compound; symmetry; case; functional; remark; result; experiment
Pt on Ge(111); -; -; r2SCAN with HSE06 band edges; -; "ΦBn 0.66 eV; ΦBp -0.01 eV"; Pt on Ge: Schottky barrier for electrons 0.58 eV (n-type, I-V)
ZnAl2O4 spinel; #227; O interstitial; r2SCAN with HSE06 band edges; -; "no. of unpaired electrons for defect charge +1 1; no. of unpaired electrons for defect charge 0 0.00; no. of unpaired electrons for defect charge -1 1; no. of unpaired electrons for defect charge -2 0.00"; -
LiCrS2; P-3m1; -; r2SCAN meta-GGA; -; "energy above hull (E_hull) 0.0 meV/atom; cohesive energy of the solid 4.04 eV/atom; mass density 3.24 g/cm³"; density 3.26 g/cm³ (ordered NiAs type, X-ray density, X-ray diffraction)
TaO; #166; P = 8 GPa; vdW-DF3-opt1; -; lowest optical phonon frequency at Γ (imaginary shown as negative) 213.5 cm^-1; -
KS; #194; initial structure: NiAs type; DFT-LDA; doubtful: it includes the strain energy of another functional's geometry; heat of formation -0.47 eV/atom; K2S2 (P-62m): formation enthalpy -432 kJ/mol (powder, 298.15 K, National Bureau of Standards selected value from evaluated thermochemical measurements)
BaSrAs6; Cm; -; HSE06 with spin–orbit coupling; -; "intrinsic σ/τ at room temperature 0.91 ×10¹⁸ per Ω m s; intrinsic σ/τ at 600 K 4.0 ×10¹⁸ per Ω m s; intrinsic σ/τ at 900 K 8.2 ×10¹⁸ per Ω m s"; -
La6AuIn2; #189; -; r2SCAN meta-GGA; -; "resistivity–mean free path product along the worst axis 43.6 ×10⁻¹⁶ Ω m²; spin polarization of the current 10 %"; -
SrAuIn2Ge; #107; -; r2SCAN meta-GGA; -; "C11 80.3 GPa; C12 51.3 GPa; C13 42.4 GPa; C33 111 GPa; C44 27.4 GPa; C66 29.7 GPa"; -
Ta5Al3B; #193; -; r2SCAN meta-GGA; -; "rigidity modulus 138 GPa; Young modulus 336 GPa; negative ratio of transverse to axial strain 0.21; mass density 11.8 g/cm³; bulk modulus 195 GPa; universal anisotropy index (5G_V/GR + KV/KR − 6) 0.00"; -
CaV(BO3)2; #2; -; HSE06 hybrid DFT; -; computed Eg (direct) 2.73 eV; -
BaSrMgAs2; #36; n-type carriers; r2SCAN with spin–orbit coupling; -; "Seebeck coefficient α for a doping density of 1e+18/cm³ at room temperature -397 μV/K; Seebeck coefficient α for a doping density of 1e+19/cm³ at room temperature -208 μV/K; Seebeck coefficient α for a doping density of 1e+20/cm³ at room temperature -68 μV/K; Seebeck coefficient α for a doping density of 1e+21/cm³ at room temperature -35 μV/K"; -
Ba3CuGa2; #15; -; r2SCAN meta-GGA; -; heat of formation -0.32 eV/atom; -